When orthorhombic CsBO<sub>2</sub> (Cmc2<sub>1</sub>) is calculated with r2SCAN (remark: without LO-TO splitting), the highest optical phonon frequency at Γ is 1467 cm-1.
When Na (P63/mmc) is calculated with PBEsol, the c<sub>13</sub> is 3.26 GPa, the c<sub>33</sub> is 15.93 GPa, the c<sub>44</sub> is 2.25 GPa, the free-carrier plasma energy averaged over all directions is 6.024 eV, the basal-plane Drude plasma energy ħω_p is 6.028 eV and the Drude plasma energy ħω_p along the c axis is 6.017 eV. Experimentally, Na (Im-3m) has a plasma energy of 5.7 eV (by fitting optical data), a plasma energy of 5.7 eV (Drude fit to optical data) and a plasma energy of 5.91 eV (from optical plasma edge, core polarisation neglected).
We ran PBE on tetragonal Cr<sub>2</sub>RuP (I-42m) and found that its ρ<sub>calc</sub> is 8.01 g/cc, its ΔE vs. competing phases is 81 meV/atom, its atomization energy per atom is 4.91 eV per atom and its electronic density of states at the Fermi level N(E<sub>F</sub>) is 1.04 per eV per atom.
When tetragonal ordered SnS<sub>0.5</sub>Se<sub>0.5</sub> (P4/mmm) is calculated with LDA, the c<sub>44</sub> is 16.13 GPa.
We ran r2SCAN+rVV10 on hexagonal Cs<sub>2</sub>S<sub>2</sub> (P6<sub>3</sub>/mmc) and found that its ρ<sub>calc</sub> is 3.88 g/cc and its atomization energy per atom is 3.08 eV per atom. In the lab, Cs2S2 (Immm) shows a density of 3.83 g/cm³.
We ran HSE06 on YTi2O5F (Cm) and found that its computed bandgap is 4.98 eV.
When tetragonal KNaLi<sub>12</sub>S<sub>7</sub> (I4mm) is calculated with r2SCAN+rVV10, the formation energy from the elements is -1.48 eV per atom.
We ran HSE06 on CaGeO<sub>3</sub> perovskite (Pnma) and found that its computed bandgap is 3.89 eV.
When RbAgO (I4/mmm) is calculated with r2SCAN, the ρ<sub>calc</sub> is 4.75 g/cc, the ΔE vs. competing phases is -71 meV/atom and the atomization energy per atom is 3.01 eV per atom.
When ZnBr2 (R-3m) is calculated with r2SCAN+D4, the minimum energy spacing between the highest and second-highest valence bands near the band edge is 0.00 eV, the minimum eigenvalue of the hole effective-mass tensor is 1.10 m0, the hole effective mass in the heaviest direction is 3.42 m0, the splitting between the top two valence bands at the VBM is 0.53 eV and the average in-plane electron effective mass is 0.46 m0.
We ran r2SCAN on trigonal Ba<sub>3</sub>CdNb<sub>2</sub>O<sub>9</sub> (P-3m1) and found that its ρ<sub>calc</sub> is 6.49 g/cc, its ΔE vs. competing phases is -40 meV/atom and its atomization energy per atom is 6.01 eV per atom.
When Na6BiH2Cl (R3) is calculated with r2SCAN+rVV10, the volume per atom is 20.6 A^3/atom.
We ran r2SCAN on hexagonal K<sub>2</sub>CaAu<sub>3</sub>Bi<sub>3</sub> (P6<sub>3</sub>/mcm) (without spin polarization) and found that its ρ<sub>calc</sub> is 7.91 g/cc, its atomization energy per atom is 2.76 eV per atom and its electronic density of states at the Fermi level N(E<sub>F</sub>) is 0.966 per eV per atom.
When tetragonal KTaVCl<sub>7</sub> (P4<sub>2</sub>/mmc) is calculated with r2SCAN+rVV10, the largest altermagnetic splitting between spin-up and spin-down bands is 0.22 eV, the average altermagnetic spin splitting is 0.040 eV and the E(lowest non-altermagnetic order) − E(lowest altermagnetic order) is 18.8 meV per magnetic atom.
We ran VASP (PBEsol with hybrid band edges) on a crystal of silicon grown at 650 °C with aluminum impurities at a density of 10^20.2 cm⁻³ and found that its log10 of the hole concentration in cm⁻³ is 19.71 and its chemical-potential supersaturation is 0.655 eV.
When orthorhombic KScSn<sub>2</sub>O<sub>6</sub> (Amm2) is calculated with r2SCAN, the directionally averaged hole effective mass (harmonic mean) is 1.579 m0.
We ran r2SCAN+rVV10 on rhombohedral In<sub>2</sub>CrAsTe<sub>3</sub> (R3m) and found that its energy per unit area required to peel a layer from the bulk is 26.4 meV/Å^2.
When cubic NbTc<sub>2</sub>Ge (Fm-3m) is calculated with PBEsol, the phonon-limited resistivity along the most conductive direction at 300 K is 15.94 micro-ohm cm, the ρ<sub>max</sub>/ρ<sub>min</sub> over crystal directions is 1.00, the phonon-limited electrical resistivity at 77 K from the Ziman formula is 2.08 micro-ohm cm, the temperature coefficient of the phonon-limited resistivity at 300 K is 0.371 % per K, the Drude relaxation time at 300 K is 15.9 fs and the plasma frequency (PBEsol) is 4.39 eV.
We ran r2SCAN on tetragonal In<sub>2</sub>GaAs<sub>2</sub>Sb (I-4m2) and found that its volume per atom is 28.6 A^3/atom.
We ran PET-OMAD-S (machine-learned potential) on rhombohedral Hf<sub>2</sub>ZrNb<sub>2</sub>N<sub>5</sub> (R3m) and found that its formation energy from the elements is -1.65 eV per atom.
We ran PBEsol on tetragonal Ta<sub>2</sub>CuAl<sub>5</sub> (P4/mmm) and found that its bulk modulus B is 141 GPa.
We ran PBE on Zr2Be (I4/mmm) and found that its ρ<sub>calc</sub> is 5.73 g/cc, its ΔE vs. competing phases is 95 meV/atom, its atomization energy per atom is 5.38 eV per atom and its electronic density of states at the Fermi level N(E<sub>F</sub>) is 0.90 per eV per atom.
When defect chalcopyrite CdGa<sub>2</sub>Te<sub>4</sub> is calculated with rev-vdW-DF2, the volume per atom is 32.4 A^3/atom. In the lab, CdGa2Te4 (I-4) shows a volume of 31.32 Å³/atom (diffraction).
When laitakarite (Bi<sub>4</sub>Se<sub>2</sub>S) is calculated with optB86b-vdW, the ρ<sub>calc</sub> is 8.20 g/cc, the ΔE vs. competing phases is 7 meV/atom and the electronic density of states at the Fermi level N(E<sub>F</sub>) is 0.09 per eV per atom. Experiment gives it a density of 8.12 g/cm³ (laitakarite).
When monoclinic TiW<sub>2</sub>NiB<sub>3</sub> (C2/m) is calculated with r2SCAN+rVV10, the ρ<sub>calc</sub> is 11.79 g/cc, the atomization energy per atom is 7.13 eV per atom and the electronic density of states at the Fermi level N(E<sub>F</sub>) is 0.373 per eV per atom.
We ran HSE06 on RbNa2AuS2 (Pnnm) and found that its computed bandgap is 3.23 eV.
We ran r2SCAN+D4 on triclinic (PCl<sub>3</sub>)(POCl<sub>2</sub>F) (P-1) and found that its ρ<sub>calc</sub> is 2.04 g/cc and its ΔE vs. competing phases is 12 meV/atom.
When orthorhombic FeAs<sub>2</sub> (Pnnm) (under uniaxial strain of -1.5% in the [100] direction) is calculated with PET-MAD-S 1.6 (machine-learned potential), the volume per atom is 14.9 A^3/atom. In the lab, unstrained FeAs2 (Pnnm) shows a volume of 15.19 Å³/atom (diffraction).
When Chevrel-phase CuMo<sub>6</sub>S<sub>8</sub> is calculated with a Pourbaix diagram (r2SCAN, with tabulated energies of ions and oxides), the atomic fraction lost to dissolution or gas evolution at pH 0 and 0 V (excluding O and H) is 20 %, the volume ratio of oxygen-containing solid products to the parent phase at pH 0 and 0 V is 0.0 and the Gibbs free energy relative to the stable Pourbaix phases at 0 V and pH 0 is 0.25 eV per atom.
When cubic CdO (Fm-3m) is calculated with HSE06, the computed bandgap is 0.90 eV. Measurements on it find an optical gap of 2.5 eV (direct).
When a two-dimensional (2D) nanosheet of In<sub>2</sub>GaSe<sub>4</sub> (bilayer, parallel stacking, Se over In) is calculated with LDA, the density of electronic states g(E) within roughly 0.2 eV on either side of the Fermi level is 0.443 states/eV per atom.
We ran r2SCAN on hexagonal NaSrCu<sub>2</sub>P<sub>2</sub> (P6<sub>3</sub>/mmc) and found that its ρ<sub>calc</sub> is 4.20 g/cc, its ΔE vs. competing phases is 30 meV/atom, its atomization energy per atom is 3.56 eV per atom and its electronic density of states at the Fermi level N(E<sub>F</sub>) is 0.20 per eV per atom.